Computed values

triclinic In3ZnAsSe4 in P1, triclinic was studied in r2SCAN+rVV10 and r2SCAN (remark: signs depend on the cell's orientation), where its piezoelectric tensor component e31 equals 0.05 C/m², its piezoelectric tensor component e32 equals 0.04 C/m², its piezoelectric tensor component e33 equals 0.00 C/m², its piezoelectric tensor component e34 equals 0.03 C/m², its piezoelectric tensor component e35 equals -0.10 C/m² and its piezoelectric tensor component e36 equals 0.12 C/m².
Ca3PtSn3Bi2 in P-62m was studied in r2SCAN+rVV10, where its occupation n_6s per Bi atom equals 1.8, its DOS-weighted average of E − EF over occupied Bi 6s states equals -11.18 eV, its occupation n_6p per Bi atom equals 4.1 and its DOS-weighted average of E − EF over occupied Bi 6p states equals -2.68 eV.
Within r2SCAN+rVV10, orthorhombic RhCa4 in Cmce, orthorhombic is found to have an exfoliation energy normalised by in-plane area of 56.8 meV Å⁻², a per-atom exfoliation energy of 293 meV atom⁻¹, an E_exf (lower-energy stacking) of 57.2 meV Å⁻², a single-layer electronic density of states at the Fermi energy of 0.61 per eV per atom and a monolayer WF of 2.81 eV.
monoclinic InZr2As in Cm, monoclinic was studied in HSE, where its average volume per atom equals 22.3 Å3/atom.
Within r2SCAN+rVV10, SrGe3Se4 in Pm is found to have a hole effective mass along a of 0.32 m_e, a hole effective mass along [010] of 0.65 m_e and a c-axis hole effective mass of 1.5 m_e.
Within DD-RSH-CAM, gallium on the yttrium site in yttrium gallium garnet (Ga5Y3O12) is found to have a (+2/+1) defect level above the top of the valence band of 1.51 eV, a (+2/+1) defect level below the bottom of the conduction band of 5.29 eV, a (+1/0) defect level above the top of the valence band of 1.92 eV, a (+1/0) defect level below the bottom of the conduction band of 4.88 eV, a (0/-2) defect level above the top of the valence band of 5.74 eV and a (0/-2) defect level below the bottom of the conduction band of 1.06 eV.
Within r²SCAN, cotunnite HfO2 in Pnma is found to have an average electron effective mass of 0.89 m_e.
Ag3AuTe2 in I4132 was studied in HSE, where its calculated bandgap equals 0.61 eV. In the lab, it shows a band gap of 0.58 eV (cubic petzite, powder, 300 K, UV-Vis-NIR diffuse reflectance).